DFT results

Within r2SCAN meta-GGA, Mo3B2C (Cmmm) is found to have a compression modulus of 328 GPa.

PdTi2O6 (P-31m) was studied in r²SCAN+rVV10, where its compression modulus equals 71 GPa.

ordered W0.5Mo0.5SSe (P-6m2) was studied in PBE+D3(BJ), where its compression modulus equals 61 GPa.

Within DFT (PBEsol), Rh (Fm-3m) is found to have a compression modulus of 296 GPa. As measured, it has a bulk modulus of 282 GPa (fcc).

Within DFT (PBEsol), body-centered cubic Ta is found to have a compression modulus of 211 GPa. Experiment gives it a bulk modulus of 200 GPa.

Within PET-OMAD-S (machine-learned potential), WSiAs (P4/nmm) is found to have a compression modulus of 178 GPa.

Within r2SCAN meta-GGA, Ni2ZnB (P2_1/m) is found to have a compression modulus of 186 GPa.

TlBi2O4I (P4/mmm) was studied in r²SCAN+rVV10, where its compression modulus equals 74 GPa.

Within PET-OMAD-S (machine-learned potential), In2GaAs3 (I-4m2) is found to have a compression modulus of 56 GPa.

hcp Sc was studied in DFT (PBEsol), where its compression modulus equals 58 GPa. Measurements on it find a bulk modulus of 56.6 GPa (CRC Handbook value).

LiMgPdCd (F-43m) was studied in PET-OMAD-S (machine-learned potential), where its compression modulus equals 72 GPa.

Li2SiF6 (P-31m) (no spin) was studied in r2SCAN meta-GGA, where its compression modulus equals 72 GPa.

Within r2SCAN meta-GGA, ordered Hf0.5Zr0.25Ti0.25N (I-4m2) is found to have a compression modulus of 274 GPa.

TaP (P-6m2) was studied in DFT (PBE), where its compression modulus equals 202 GPa. In experiments on TaP (I41md), the bulk modulus is 225 GPa (synchrotron XRD in a diamond anvil cell).

VWB4 (P63mc) was studied in r2SCAN meta-GGA, where its compression modulus equals 306 GPa.

PdPtGeSi (Pm) was studied in PET-MAD-S 1.6 (machine-learned potential), where its compression modulus equals 149 GPa.

GaAl2N3 (I-4m2) was studied in DFT (PBEsol), where its compression modulus equals 198 GPa.

Within r²SCAN+rVV10, CuAuTe4 (P2/c) is found to have a compression modulus of 41 GPa.

L12 TiAl3 was studied in r2SCAN meta-GGA, where its compression modulus equals 116 GPa. Experimentally, TiAl3 (I4/mmm) has a bulk modulus of 97 GPa (ultrasonic pulse echo).

TiTaCu2 (P4/mmm) was studied in PET-OMat-S (machine-learned potential), where its compression modulus equals 156 GPa.

LuAgSn2 (P4/mmm) was studied in r2SCAN meta-GGA, where its compression modulus equals 73 GPa.

Within DFT (PBEsol), wurtzite AlN (P6_3mc) (+2.4% uniaxial strain along [1-100]) is found to have a compression modulus of 191 GPa. Experimentally, unstrained AlN (P63mc) has a bulk modulus of 201 GPa.

Within DFT (PBEsol), InBSb2 (P-4m2) is found to have a compression modulus of 62 GPa.

ordered Hf0.5Ti0.5N (P4/nmm) was studied in DFT (PBEsol), where its compression modulus equals 276 GPa.

corderoite (Hg3S2Cl2) (I2_13) was studied in r2SCAN meta-GGA, where its compression modulus equals 27 GPa.

Within PET-OMAD-S+D3(BJ) (machine-learned potential), YSc2GaN4 (Cmmm) is found to have a compression modulus of 201 GPa.

Within PET-OMat-S (machine-learned potential), Zr4In2CN (P-3m1) is found to have a compression modulus of 115 GPa.

ordered BiSbS0.5Te0.5Se2 (Pm) was studied in PET-OMAD-S+D3(BJ) (machine-learned potential), where its compression modulus equals 44 GPa.

Within DFT (PBEsol), SnGe (P-3m1) is found to have a compression modulus of 49 GPa.

AlB2N2P (P3m1) was studied in DFT (PBEsol), where its compression modulus equals 202 GPa.

Within DFT (PBEsol), Ga2AlN3 (I-4m2) (+1% biaxial strain in the (001) plane) is found to have a compression modulus of 186 GPa.

Be3B2O6 (P31m) was studied in r2SCAN meta-GGA, where its compression modulus equals 215 GPa.